According to DFT-PBE, B1 S1 Zr2 (space group #194) has a bulk modulus of 143 GPa.
At the DFT-PBEsol level, ScAlN2 (space group P3m1) shows a bulk modulus of 163 GPa.
According to DFT-r2SCAN, Ir1 V8 (space group #148) (NSP calculation) has a bulk modulus of 220 GPa.
At the DFT-r2SCAN level, Pt2Ga3 (space group P-3m1) shows a bulk modulus of 152 GPa.
According to DFT-r2SCAN, LiPdBe (space group P4mm) has a bulk modulus of 48 GPa.
According to DFT-PBEsol, Hf1 S4 Si1 (space group #141) has a bulk modulus of 95 GPa.
According to DFT (LDA), Ag1 Au1 Cd2 (space group #225) has a bulk modulus of 126 GPa.
At the r2SCAN+rVV10 level, As2 Au3 Na1 Rb2 (space group #11) shows a bulk modulus of 29 GPa.
At the DFT-PBEsol level, Al1 B1 P1 Sb1 (space group #156) (+0.8% [0001] uniaxial strain) shows a bulk modulus of 88 GPa.
According to DFT-PBEsol, MgZnSSe (space group Pmm2) (+0.8% biaxial strain in the (010) plane) has a bulk modulus of 59 GPa.
At the DFT-PBE level, alpha-Zr (space group #194) shows a bulk modulus of 94 GPa. Experimentally, it has a bulk modulus of 93.55 GPa (alpha (hcp), hydrostatic synchrotron XRD in diamond anvil cell).
According to DFT-PBEsol, SrRh2 (space group Fd-3m) has a bulk modulus of 125 GPa.